[HSE06] C13H15NO3 in P-1: theoretical energy band gap = 4.19 eV
[HSE06] actinium niobium vanadium oxide (Ac2NbVO6) in R-3: theoretical energy band gap = 1.39 eV
[r2SCAN+rVV10] potassium mercury aluminum bromide (KHgAlBr4) in Imma: theoretical energy band gap = 2.60 eV
[HSE06] Sc6As2TeS3 in C2/m: theoretical energy band gap = 0.00 eV
[HSEsol] strontium aluminum arsenide (Sr3Al2As4) in C2/c, external pressure of 1 GPa: theoretical energy band gap = 1.71 eV
[r2SCAN] hafnium zirconium nitride (HfZr2N4) in Cmcm: theoretical energy band gap = 0.26 eV
[HSE06] lithium zirconium rhodium germanide (LiZrRhGe) in F-43m: theoretical energy band gap = 2.08 eV
[rVV10] xenon tetrafluoride in I4/m, external pressure of 4 GPa: theoretical energy band gap = 2.69 eV
[HSE06] CuInTeS in Cc: theoretical energy band gap = 1.05 eV
[HSE06] SrCa2TeO6 in R-3: theoretical energy band gap = 5.21 eV
[HSE06] strontium zirconium antimonide (SrZrSb2) in R-3m: theoretical energy band gap = 0.00 eV
[HSE06] TlRa2LaCu2O7 in Pmm2: theoretical energy band gap = 2.26 eV
[HSE06] GaO in Immm, at 4 GPa: theoretical energy band gap = 3.36 eV
[HSE06] cerium uranium oxide (Ce4UO10) in I4/m: theoretical energy band gap = 0.29 eV
[HSE06] CrTe2 in C2/m: theoretical energy band gap = 0.00 eV
[HISS+SOC] tin selenide in P21/m, uniaxial strain ε = -1% along [100]: theoretical energy band gap = 1.01 eV [observed: unstrained SnSe (orthorhombic, Pnma): band gap 0.9 eV]
[PBEsol] rutile-type zinc fluoride: theoretical energy band gap = 3.38 eV [observed: band gap 7.0 eV]
[HSE06] KPaO2Se in P4mm: theoretical energy band gap = 2.99 eV
[DD-RSH-CAM with spin-orbit coupling] yttrium zirconium oxide (Y2ZrO5) in Pnma: theoretical energy band gap = 6.75 eV
[PBEsol] YTiPt6 in P4/mmm, +2.25% shear strain between [110] and [001]: theoretical energy band gap = 0.00 eV
[HSEsol+SOC] ordered Hf0.2Zr0.8Zn in P4/mmm, uniaxial strain ε = +0.8% along [100]: theoretical energy band gap = 0.00 eV
[HSE06] Ca2AsI in R-3m: theoretical energy band gap = 2.18 eV
[G0W0 from r2SCAN] Li2PbGeS4 in I-42m, on the r2SCAN structure: theoretical energy band gap = 3.53 eV [observed: band gap 2.41 eV]
[HSE06] calcium indium hafnium oxide (CaIn2HfO6) in R3: theoretical energy band gap = 4.17 eV